{"formula": "Na2ErPuO6", "sg": "R-3, rhombohedral", "xc": "HSE06", "remark": "4f levels left out", "theoretical min. direct gap [eV]": 3.28}
{"formula": "CuSbS2", "sg": "P-1", "measured": "CuSbS2 (Pnma): smallest direct gap 1.45 eV (powder, diffuse reflectance), band gap 1.5 eV (direct, p-type)", "xc": "HSE06", "theoretical min. direct gap [eV]": 1.29, "theoretical band gap with SOC [eV]": 1.20, "theoretical min. direct gap (incl. SOC) [eV]": 1.27}
{"formula": "HoSI", "sg": "Pmmn, orthorhombic", "xc": "HSE06", "remark": "4f levels left out", "theoretical min. direct gap [eV]": 3.47, "theoretical band gap with SOC [eV]": 3.28, "theoretical min. direct gap (incl. SOC) [eV]": 3.28}
{"formula": "Y7FeCl12", "sg": "R-3", "xc": "HSE06", "theoretical min. direct gap [eV]": 0.56}
{"formula": "Sr2Ti7O16", "sg": "R-3, rhombohedral", "xc": "GW (G₀W₀@r2SCAN)", "theoretical min. direct gap [eV]": 4.22, "quasiparticle renormalization factor Z at the VBM": 0.73, "QP renormalization factor Z_CBM": 0.73, "theoretical band gap with SOC [eV]": 4.16, "theoretical min. direct gap (incl. SOC) [eV]": 4.22}
{"formula": "MgAl2SiN4", "sg": "I-42m, tetragonal", "xc": "HSE06", "theoretical min. direct gap [eV]": 4.69, "calculated density [g/cm³]": 3.22, "E_hull (compound itself excluded from the hull) [meV per atom]": 44}
{"formula": "TbYH2I4", "sg": "P-6m2", "xc": "HSE06", "remark": "4f levels left out", "theoretical min. direct gap [eV]": 3.93, "theoretical band gap with SOC [eV]": 3.47, "theoretical min. direct gap (incl. SOC) [eV]": 3.80}
{"formula": "SrAg2ZnF8", "sg": "P-1", "xc": "HSE06", "theoretical min. direct gap [eV]": 2.90}
{"formula": "Na5NpS5", "sg": "C2/m, monoclinic", "xc": "HSE06", "theoretical min. direct gap [eV]": 1.75}
{"formula": "K3ErTm2Se6", "sg": "C2/m", "xc": "HSE06", "remark": "4f levels left out", "theoretical min. direct gap [eV]": 3.34}
{"formula": "K2Mg3SiP4", "sg": "C222", "xc": "HSE06", "theoretical min. direct gap [eV]": 2.46}
{"formula": "CaEuTe2", "sg": "R-3m, rhombohedral", "xc": "HSE06", "theoretical min. direct gap [eV]": 1.72}
{"formula": "Rh2O3(II)-type diindium trioxide", "measured": "In2O3 (bixbyite, Ia-3): optical gap 3.71 eV", "xc": "r2SCAN", "theoretical min. direct gap [eV]": 1.58}
{"formula": "La2CdB10O19", "sg": "C2, monoclinic", "xc": "r2SCAN", "theoretical min. direct gap [eV]": 5.39}
{"formula": "YSc3Te6", "sg": "P2_1/m, monoclinic", "xc": "HSE06", "theoretical min. direct gap [eV]": 0.63, "theoretical band gap with SOC [eV]": 0.43, "theoretical min. direct gap (incl. SOC) [eV]": 0.45}
{"formula": "LaYGa2O6", "sg": "Pmc2_1, orthorhombic", "xc": "HSE06", "theoretical min. direct gap [eV]": 5.63, "theoretical band gap with SOC [eV]": 5.43}
{"formula": "K2LiUBr6", "sg": "Fm-3m", "xc": "HSE06", "theoretical min. direct gap [eV]": 2.65}
{"formula": "ZnWN2", "sg": "P63/mmc", "xc": "HSE06", "theoretical min. direct gap [eV]": 2.39, "theoretical band gap with SOC [eV]": 0.95}
{"formula": "Na6PdF8", "sg": "Fm-3m, cubic", "xc": "HSE06", "theoretical min. direct gap [eV]": 4.07}
{"formula": "M'-fergusonite holmium orthotantalate", "xc": "HSE06", "remark": "4f levels left out", "theoretical min. direct gap [eV]": 6.17, "theoretical band gap with SOC [eV]": 5.70}
{"formula": "LaGd4Y3O8Te2F4", "sg": "Amm2, orthorhombic", "xc": "HSE06", "theoretical min. direct gap [eV]": 2.55}
{"formula": "ScSI", "sg": "Pmmn, orthorhombic", "case": "on the r2SCAN+rVV10 structure", "xc": "r2SCANh", "theoretical min. direct gap [eV]": 2.70}
{"formula": "rhodium(III) fluoride", "sg": "Fd-3m, cubic", "xc": "HSE06", "theoretical min. direct gap [eV]": 3.18, "theoretical band gap with SOC [eV]": 3.06, "theoretical min. direct gap (incl. SOC) [eV]": 3.06}
{"formula": "AuP10", "sg": "P-1, triclinic", "xc": "HSE06", "theoretical min. direct gap [eV]": 1.59, "theoretical band gap with SOC [eV]": 1.52, "theoretical min. direct gap (incl. SOC) [eV]": 1.59}